SrCaZn4P4 (C2/m), (010) surface, 4.0 Å film
functional: r²SCAN+D3(BJ)-ATM
calculated direct band gap: 1.952 eV

rock-salt NaF (Fm-3m)
functional: AM05
calculated direct band gap: 6.336 eV
experimental value: band gap 11.5 eV (approximate)

delafossite CuO2Rh, +0.8% biaxial strain in the (0001) plane
functional: hybrid DFT (HSE06)
calculated direct band gap: 3.047 eV

BaBiNa (No. 189), (10-10) face, 7.4 Å film
functional: HSE06@PBE
calculated direct band gap: 0.722 eV

LiMgAs (F-43m)
functional: hybrid DFT (HSE06)
calculated direct band gap: 2.509 eV

AlCdInO4 (No. 160)
functional: DFT-PBE
calculated direct band gap: 1.099 eV

BaBi2Mg2 (No. 164)
functional: HSE06@PBE
calculated direct band gap: 1.207 eV

Ga2InP3 (No. 156)
functional: GW (G0W0@PBE)
calculated direct band gap: 1.720 eV

A-type lanthanum oxide, +1% uniaxial strain along [11-20], other dimensions held
functional: DFT-PBE
calculated direct band gap: 3.964 eV
experimental value: La2O3 (C-form, Ia-3): optical gap 5.6 eV (film, onset of strong absorption, UV absorption edge)

marcasite-type iron diselenide
functional: GW (G0W0@PBE)
remark: doubtful
calculated direct band gap: 0.848 eV

MoSe3TeW (No. 10), sheet, 2 layers
functional: HSE06@PBE
calculated direct band gap: 1.702 eV

BeS2Zn (No. 156)
functional: r²SCAN+rVV10
calculated direct band gap: 3.807 eV

AuLi7O4 (No. 166)
functional: DFT-PBE
calculated direct band gap: 2.764 eV

rhombohedral BaTiO3 (R3m), +3% uniaxial strain along [0001]
functional: DFT (LDA)
calculated direct band gap: 2.628 eV
experimental value: unstrained BaTiO3 (P4mm): smallest direct gap 3.05 eV (298 K, optical absorption)

zinc-blende GaP (F-43m), on the lattice of AlP
functional: HSE06@PBE
calculated direct band gap: 2.635 eV
experimental value: unstrained GaP (F-43m): smallest direct gap 2.74 eV (approximate)

NaCl-type lithium iodide
functional: DFT-PBEsol
calculated direct band gap: 4.349 eV
experimental value: band gap 6.4 eV

KO3Br (R3m), at 4.5 GPa
functional: DFT (LDA)
calculated direct band gap: 3.115 eV

beta-zirconium molybdate, -1.5% biaxial strain in the (010) plane
functional: HSE06@PBE
calculated direct band gap: 4.790 eV

InN2Sc (No. 122)
functional: DFT (r2SCAN)
calculated direct band gap: 2.628 eV

zinc-blende ZnS (F-43m), +3% biaxial strain in the (001) plane, other dimensions held
functional: GW (G0W0@PBE)
calculated direct band gap: 3.023 eV
experimental value: unstrained ZnS (β, F-43m): band gap 3.6 eV (0 K)

AgBr6Rb2Sc (No. 225)
functional: PBE+D2
calculated direct band gap: 2.874 eV

rock-salt CaSe (Fm-3m), +3% uniaxial strain along [001], other dimensions held
functional: DFT-PBEsol
calculated direct band gap: 2.829 eV
experimental value: unstrained CaSe (NaCl type, Fm-3m): smallest direct gap 4.9 eV (single crystal, 2 K, direct gap at X point)

rhombohedral KNbO3
functional: HSE06@PBE
calculated direct band gap: 4.827 eV

cubic cadmium telluride, +1.2% biaxial strain in the (001) plane
functional: GW (G0W0@PBE)
calculated direct band gap: 1.333 eV
experimental value: unstrained CdTe (cubic, F-43m): band gap 1.45 eV